r2SCAN shifted to the HSE06 gap predicts that Li2HfTiIr2Sn2 (space group P-4m2) has an ordinary refractive index at 589 nm of 4.99 and a nc(589 nm) of 4.79.
r2SCAN gives NiZr2As (space group P21/m) an ε″ (interband, 3 eV) of 14 and an ε″ (interband, 5 eV) of 12.
LC-ωPBE predicts that In2O3 (space group C2/m) (remark: without LO-TO splitting) has a highest phonon wavenumber at q = 0 (without LO–TO splitting) of 680 cm^-1. Experimentally, In2O3 (Ia-3) has a highest zone-centre phonon of 636 cm⁻¹ (at 10 K, by Raman spectroscopy, on a single crystal).
r2SCAN gives Ta7Ir (space group Pm-3) a DOS(EF) of 0.90 per eV per atom.
r2SCAN predicts that Y2V2Si2C (space group C2/m) has a stiffness matrix element C44 of 109 GPa, a stiffness matrix element C55 of 77.1 GPa, a stiffness matrix element C66 of 76.9 GPa, a stiffness matrix element C15 of 20.7 GPa, a stiffness matrix element C25 of -2.3 GPa and a stiffness matrix element C35 of -3.6 GPa.
r2SCAN with HSE06's shift gives glassy As18Se43S39 (at.%) (remark: a learned potential made the glass; this method failed a lab check: Tauc gap, between like materials) a calculated Eg (Tauc) of 1.748 eV.
r2SCAN gives δ-Y2Si2O7 (space group Pnma) an electron Fröhlich coupling constant of 2.20, an electron polaron binding energy of 156 meV, an electron polaron mass of 0.74 m_0, a Fröhlich electron-phonon coupling parameter for holes of 8.23 and a mean longitudinal optical phonon energy of 69 meV.
r2SCAN with HSE06 band edges predicts that N on O's site in La2Pd2O5 (space group P42/m) (site 8k at 0.2 0.59 0.24) has a number of unpaired electrons in the +1 charge state of 0.00, a number of unpaired electrons in the 0 charge state of 1 and a number of unpaired electrons in the -1 charge state of 0.00.
r2SCAN+rVV10 gives C5H3Ag2N2O5V (space group P-1) an electron DOS mass mde of 6.0 m_0, an effective density of states at the conduction band edge at 300 K of 3.7e+20 cm⁻³, an energy difference between the first and second conduction bands of 0.05 eV, a hole effective mass of 26 m_0, a hole DOS effective mass of 9.6 m_0 and a hole effective density of states (Nv) at 300 K of 7.5e+20 cm⁻³.
r2SCAN predicts that the (001) Al3Au2Sr surface (space group C2/m) (Sr termination above Au) has a work function φ of 2.63 eV.
r2SCAN+rVV10 gives K3LiU2Se6 (space group C2/m) a lithium electric field gradient (Vzz) of 0.02 ×10²¹ V/m².
r2SCAN with HSE06 band edges gives Li on Sr's site in Sr2Zr3O8 (space group C2/m) (in the growth that favours it most) (remark: further charges may be stable) a defect formation energy at mid-gap of 0.81 eV.
r2SCAN with HSE06's shift gives amorphous Si44Ti30Nb26 oxide (remark: a learned potential made the glass) a calculated Eg (Tauc) of 4.45 eV and a n(633 nm) of 1.882.
r2SCAN predicts that the (010) AlInCaS4 surface (space group Cmcm) (2 S termination above InAl) has a perpendicular relaxation of the outermost sulfur atoms away from the slab's central plane of 0.03 Å.
r2SCAN+U+rVV10 predicts that WCsBr6 (space group C2/c) has a splitting between the top valence band and the next same-spin band of 0.25 eV.
r2SCAN predicts that V2TiS4 (space group C2/m) has a ρλ product along the least favorable axis of 394 ×10⁻¹⁶ Ω m².